{"compound": "Mg₂CuAlS₄", "space_group": "I4̄2m", "method": "HSE06 hybrid DFT", "formation energy [eV atom⁻¹]": -1.25}
{"compound": "InAl₂NP₂", "space_group": "I4̄m2", "system": "uniaxially strained by -3% along [001]", "method": "TPSSh", "computed band gap Eg [eV]": 1.19}
{"compound": "NaBaHgSb", "space_group": "F4̄3m", "method": "PET-OMat-S+D3(BJ) (machine-learned potential)", "bulk modulus B [GPa]": 29}
{"compound": "zincblende gallium phosphide", "space_group": "F4̄3m", "method": "revPBE", "remark": "of the electrons alone, at long wavelengths", "refractive index": 3.25, "optical birefringence": 0.000, "measured": "refractive index = 2.964 (at 10000 nm)"}